Simulation summary

r²SCAN+U gives YVO3 (Pnma) a volume per atom of 11.3 Å3/atom. In the lab, it shows a volume of 11.14 Å³/atom (diffraction).
r2SCAN gives B2 GdRh a magnetization M of 3.48 μ_B/atom. As measured, GdRh (phase not stated) has a saturation moment per atom of 3.3 μB (4.2 K).
r²SCAN with spin–orbit coupling predicts that valence-band holes in BaLaCuSe2S (Cmcm) has a maximum PF/τ at 300 K of 7.8 ×10¹⁰ W/(m K² s), a maximum PF/τ at 600 K of 22 ×10¹⁰ W/(m K² s) and a maximum PF/τ at 900 K of 32 ×10¹⁰ W/(m K² s).
r²SCAN+rVV10 gives CsScP2Se3S4 (C2) an energy above the convex hull of 1 meV/atom, a cohesive energy (E_coh) of 3.88 eV atom⁻¹ and a calculated density of 3.31 g/cm³.
r²SCAN+rVV10 with HSE06 band edges predicts that Li on Mg's site in Mg(NH3)2Cl2 (C2/m) (remark: The perfect crystal gains by a distortion that a defect or a carrier set off in another calculation, so it is probably unstable at 0 K, and these numbers are for the undistorted form) has a number of unpaired electrons in the 0 charge state of 1 and a number of unpaired electrons in the -1 charge state of 0.00.
r2SCAN predicts that TiRhPdIn (I-4m2) has a reflectance trough wavelength of 510 nm and a reflectivity at the dip of 49 %.
r2SCAN predicts that CmCu2P2 (P-3m1) has a ⟨q_Bader⟩(Cm) of 1.54 e, a mean Bader effective charge QB of Cu of 0.28 e and a mean Bader effective charge QB of P of -1.05 e.
r²SCAN with HSE06's shift predicts that amorphous Si23Ga8Te69 (remark: a learned potential made the glass) has an optical constant n at 1550 nm of 3.159.
HSE06 gives Ba2ScSi2O7Br (P4bm) a computed minimum vertical gap between the valence and conduction bands of 5.97 eV, a calculated density of 4.48 g/cm³ and a formation energy with respect to competing phases of 47 meV/atom.
r²SCAN+rVV10 predicts that the Ta(111)/single-layer antimonene contact (remark: the sheet didn't stay whole) has a work per unit area to rigidly separate the interface of 4.91 J/m2, a vertical distance between the monolayer and the surface of 1.12 Å, a contact work function of 3.94 eV and a ΔE_vac on adding the sheet of 0.668 eV.
the learned potential PET-MAD, at its own relaxed structure and not DFT's gives TiMo3 (P4/mmm) an equilibrium volume predicted by a machine-learned interatomic potential of 15.82 Å3/atom, a formation energy ΔEf with structures relaxed and evaluated by a machine-learned interatomic potential of -0.121 eV atom⁻¹ and a formation energy with respect to competing phases, with relaxations and energies from the same ML interatomic potential of 43 meV/atom.
r²SCAN+rVV10 gives Ca3SnBr8 (R-3m) a mean Bader effective charge QB of Ca of 1.56 e, a mean Bader effective charge QB of Sn of 1.17 e and a mean Bader effective charge QB of Br of -0.73 e.
DD-RSH-CAM gives a S vacancy (VS) in KTaS5 (P2_1/c) (Wyck. 4e, frac. coords [0.2, 0.22, 0.81]) an acceptor ionization energy (−/0) of 2.53 eV and a (−/0) level's depth below the conduction band minimum of 0.45 eV.
PBEsol predicts that Mn3Al (Fm-3m) (remark: not the ground state) has a lowest zone-center optical phonon frequency (negative if imaginary) of 190.0 cm⁻¹.
r²SCAN+rVV10 gives monolayer InSe on Ti(0001) (remark: the sheet didn't stay whole) a work per unit area to rigidly separate the interface of 5.05 J/m2, a vertical distance between the monolayer and the surface of 1.90 Å, a contact work function of 4.60 eV and a ΔE_vac on adding the sheet of 0.554 eV.
rVV10 predicts that KGaSSe (C2/m) has a lowest zone-center optical phonon frequency (negative if imaginary) of -55.86 cm⁻¹.
HSE06 predicts that an In vacancy (VIn) in CdIn4P4Se (R3m) (3a (0, 0, 0.59)) (remark: further charges may be stable) has a (2−/+) level relative to the valence band maximum of 0.71 eV, a (2−/+) level's depth below the conduction band minimum of 0.54 eV, a (3−/2−) level relative to the valence band maximum of 0.88 eV and a (3−/2−) level's depth below the conduction band minimum of 0.37 eV.
HSE12s+SOC predicts that the (11-20) surface of LaPtPdIn (R3m) (4.6 Å film) has a WF of 3.81 eV.
HSE06 predicts that Si on Li's site in LiSi2N3 (Cmc21) (remark: further charges may be stable) has a (+/3+) level relative to the valence band maximum of 2.68 eV, a (+/3+) level's depth below the conduction band minimum of 3.82 eV, a (0/+) level relative to the valence band maximum of 3.81 eV, a donor ionization energy (0/+) of 2.70 eV, an acceptor ionization energy (−/0) of 4.43 eV and a (−/0) level's depth below the conduction band minimum of 2.08 eV.
r²SCAN shifted to the HSE06 gap gives Na2WO2F4 (Pbcn) a n(0) of 1.60, a clamped-ion dielectric permittivity ε(∞) of 2.56, a real refractive index (589 nm) of 1.62, a long-wavelength birefringence of 0.090, an optical anisotropy Δn (589 nm) of 0.099 and an Abbe's number of 42.
r2SCAN gives MgCd2F6 (P-31m) a hole effective mass mh* harmonically averaged over directions of 1.874 mₑ.
PET-OMat-S (machine-learned potential) gives Nb2MoW (Ama2) a speed of sound (shear waves, polycrystal) of 2.326 km s⁻¹ and a θD from elastic constants of 301.2 K.
HSE06 predicts that an Al vacancy (VAl) in defect chalcopyrite HgAl2Se4 (I-4) (Wyckoff position 2b at (0, 0, 0.5)) (remark: further charges may be stable) has a (2+/3+) level relative to the valence band maximum of 0.71 eV, a (2+/3+) level's depth below the conduction band minimum of 1.70 eV, a (+/2+) level relative to the valence band maximum of 0.85 eV, a (+/2+) level's depth below the conduction band minimum of 1.56 eV, a (−/+) level relative to the valence band maximum of 1.43 eV and a (−/+) level's depth below the conduction band minimum of 0.98 eV.
HSE06 with spin–orbit coupling gives HgGeSe (P3m1) a Sa (undoped, 300 K) of -438 μV/K, a Sa (undoped, 600 K) of -298 μV/K, a Sa (undoped, 900 K) of -249 μV/K, a Sc (undoped, 300 K) of 263 μV/K, a Sc (undoped, 600 K) of 169 μV/K and a Sc (undoped, 900 K) of 131 μV/K.